Simulation summary

DFT-r2SCAN gives VHf2CN2 (space group P3m1) (remark: doubtful) a ΔE_f of -1.42 eV atom⁻¹.

DFT-PBEsol predicts that beta-brass (ZnCu) has a bulk modulus B_0 of 140 GPa. Experiment gives it a bulk modulus of 116.2 GPa (from measured elastic constants).

PET-MAD-S 1.6 (machine-learned potential) predicts that TiNbC (space group R3m) has a V/N of 13.7 Å³ per atom.

TASK predicts that SnZrRb2Te4 (space group C2/c) has a calculated E_g,dir^TASK − E_g,fund^TASK of 0.12 eV.

DFT-r2SCAN gives Si: silicon with 1 C, 1 N and 2 H added, and 1 Si removed, in charge state −1, structure 961af8 a relative energy (starting structure = 0) of -0.38 eV.

DFT-r2SCAN predicts that Na2Nb2P6O21 (space group P6_3/m) has a density of 2.76 g cm⁻³, a decomposition energy ΔE_d (compound minus competing phases) of -30 meV/atom and an E_coh per atom of 5.57 eV atom⁻¹.

r2SCAN+U predicts that Tc2Fe2Ni2O9 (space group P-3c1) has a V/N of 10.4 Å³ per atom.

DFT-PBE gives AlNaCs2As2 (space group Ibam) a net magnetization of 0.00 μB per atom.